DFT results

[HSE06] Th₃BaON₄ (R3m): calculated band gap = 1.95 eV
[HSEsol] AgAu₃Sc₂ (P4mm): calculated band gap = 0.00 eV
[HSE06] 1T-PdS₂: calculated band gap = 0.00 eV; vs observed: PdS2 (Pbca): band gap 0.7 eV
[HSEsol] Cs2LiNbSe4 (C2): calculated band gap = 2.72 eV